Calculated properties

B19 MoIr (Pmma) by LDA → volume 14.2 Å³ per atom [expt.: volume 14.64 Å³/atom (diffraction)]
monoclinic Fe5Pt3Ni4 (Pm), -1.2% (001) biaxial strain by MACE-MPA-0 (machine-learned potential) → volume 12.6 Å³ per atom
β-InSe (P63/mmc), sheet, 2 ML by PBE+D3(BJ) → cleavage energy 0.30 J/m²
orthorhombic Sr2AgO3 (Immm) by r2SCAN → density 5.85 g/cm³, energy above competing phases -10 meV/atom, cohesive energy 4.61 eV/atom, states at Fermi level 0.10 per eV per atom
tetragonal LiTl4GaO4 (I-4) by r2SCAN → density 8.39 g/cm³, energy above competing phases 112 meV/atom, cohesive energy 3.58 eV/atom
orthorhombic BaCdO2 (Cmc21) by r2SCAN → volume 17.6 Å³ per atom [expt.: BaCdO2 (Pnma): volume 16.86 Å³/atom (diffraction)]
Na2O (P42/mnm) by r2SCAN → density 2.10 g/cm³, energy above competing phases 64 meV/atom, cohesive energy 2.96 eV/atom [expt.: Na2O (Fm-3m): density 2.36 g/cm³, cohesive energy 3.03 eV per atom (heats of formation)]
B3N2P (Imm2) by PBEsol → transverse speed of sound in a polycrystal 8.720 km/s, elastic Debye temperature 1447 K
hexagonal KGaGe (P63/mmc) by G0W0 with spin-orbit coupling → calculated band gap 0.63 eV
K2HfSe3 (C2/m) by r2SCAN+rVV10 → net moment 0.00 μB per atom
tetragonal ordered AlP0.25As0.75 (I-42m) by PBEsol → lattice constant a 5.628 Å, lattice constant c 11.25 Å, density 3.389 g/cm³, mean distance to the nearest neighbour 2.410 Å, mean distance from As to its 4 nearest neighbours 2.455 Å
matlockite-type BaHCl by the Bethe-Salpeter equation (on r2SCAN's bands) → binding energy of the lowest singlet exciton by the Bethe-Salpeter equation 0.510 eV, height of the first bright exciton above the lowest singlet 442 meV, height of the lowest singlet exciton above the lowest triplet 121.1 meV
orthorhombic TiRuO4 (Cmmm) by PET-OMat-S (machine-learned potential) → volume 10.8 Å³ per atom
rhombohedral Ba2AcSbO6 (R-3) by r2SCAN+rVV10 → density 7.20 g/cm³, energy above competing phases -69 meV/atom, cohesive energy 5.70 eV/atom
cubic YOs4Sb12 (Im-3) by r2SCAN → density 9.37 g/cm³, energy above competing phases 35 meV/atom, cohesive energy 4.12 eV/atom, states at Fermi level 0.61 per eV per atom
ZrPtSi2 (Pmc21), (010) surface, 6.9 Å film by revPBE → density of states within about 0.2 eV of the Fermi level 0.653 states/eV per atom
tetragonal NaInBr2 (P4/mmm) by r2SCAN+rVV10, with polar phonons by Feynman's polaron → mass of the electrons' large polaron 0.348 mₑ, mass of the holes' large polaron 0.254 mₑ
orthorhombic LiGeON (Pca21) by r2SCAN+rVV10 → frequency of ¹⁴N's highest NQR line 2.166 MHz
cubic Sc2TcRu (Fm-3m) by PBEsol → volume 16.1 Å³ per atom
Cu3Au-type CrPt3 by LDA → density of states within about 0.2 eV of the Fermi level 1.135 states/eV per atom, spin polarisation near the Fermi level 59.86 %, largest spin moment on one atom 2.471 μB [expt.: ordered moment 2.88 μB (for Cr, polarized neutron diffraction)]
Heusler YAu2In (Fm-3m) by LDA → lowest optical phonon at the zone centre (negative if imaginary) 71.30 cm⁻¹
Li4Ni3GaGe2 (R3m) by r2SCAN → density 5.62 g/cm³, energy above competing phases 32 meV/atom, cohesive energy 3.44 eV/atom, states at Fermi level 0.43 per eV per atom
Mn5Si3-type V5Si3 by PBE → net moment 0.10 μB per atom
orthorhombic BaSi2P2ON6 (Pmn21) by r2SCAN → cohesive energy 5.49 eV/atom